{"formula": "La2CdPtO6", "sg": "R-3", "case": "+2.4% uniaxial strain along [1-100]", "xc": "GW (G0W0@r²SCAN)", "theoretical minimum direct band gap [eV]": 3.367}
{"formula": "tetragonal AlCs₂FH₄", "sg": "P4/mmm", "xc": "vdW-DF3-opt1", "theoretical minimum direct band gap [eV]": 2.247}
{"formula": "rhombohedral Ca₃Nb₂O₈", "sg": "R-3m", "xc": "DD-RSH-CAM", "theoretical minimum direct band gap [eV]": 7.421}
{"formula": "rhombohedral Ag₂Cl₆GePb", "sg": "R3", "xc": "evGW@r²SCAN", "theoretical minimum direct band gap [eV]": 5.741}
{"formula": "cubic AsCsK₂", "sg": "Fm-3m", "case": "at the lattice parameters of CsK₂Sb", "xc": "LDA", "theoretical minimum direct band gap [eV]": 0.622}
{"formula": "cubic AgBC₄N₄", "sg": "P-43m", "case": "(001) biaxial strain, ε_∥ = +1.6%, ε_⊥ = 0", "xc": "HSE12", "theoretical minimum direct band gap [eV]": 6.770, "median ħω of optical transitions [eV]": 10.55}
{"formula": "Y2HfO5", "sg": "Cmcm", "case": "(001) surface, 10.8 Å film", "xc": "r²SCAN", "theoretical minimum direct band gap [eV]": 3.799}
{"formula": "Bi2Te2Se", "sg": "Immm", "expt.": "Bi2Te2Se (kawazulite, rhombohedral tetradymite-type, R-3m): band gap 0.3 eV (single crystal, 295 K, infrared reflectance with Kramers-Kronig analysis)", "xc": "HISS", "theoretical minimum direct band gap [eV]": 0.717}
{"formula": "rhombohedral STeW", "sg": "R3m", "xc": "HLE16", "theoretical minimum direct band gap [eV]": 1.381}
{"formula": "orthorhombic Br₄Cu₂LiTl", "sg": "I222", "xc": "GGA-PBEsol", "theoretical minimum direct band gap [eV]": 2.419}
{"formula": "monoclinic C₃Mg₂N₆Zn", "sg": "C2/m", "case": "P = 4 GPa", "xc": "HSEsol", "theoretical minimum direct band gap [eV]": 4.617}
{"formula": "SnZnS2", "sg": "R3m", "case": "-0.75% biaxial strain in the (0001) plane", "xc": "MGGAC", "theoretical minimum direct band gap [eV]": 1.972}
{"formula": "trigonal Hf₃Se₈Zr", "sg": "P-3m1", "xc": "DD-r²SCANH", "theoretical minimum direct band gap [eV]": 1.918}
{"formula": "tetragonal CuFSSr", "sg": "P4/nmm", "expt.": "band gap 3.1 eV", "xc": "evGW@r²SCAN", "theoretical minimum direct band gap [eV]": 3.288}
{"formula": "tetragonal AlAs₂B", "sg": "P-4m2", "case": "(001) biaxial strain, ε_∥ = +1.5%, ε_⊥ = 0", "xc": "MGGAC", "theoretical minimum direct band gap [eV]": 1.338}
{"formula": "trigonal InSSbSe₂", "sg": "P3m1", "case": "uniaxially strained by +1% along [11-20]", "xc": "HSE06+D3(BJ)", "theoretical minimum direct band gap [eV]": 0.887, "directionally averaged hole effective mass (harmonic mean) [m₀]": 0.511, "median ħω of optical transitions [eV]": 3.688}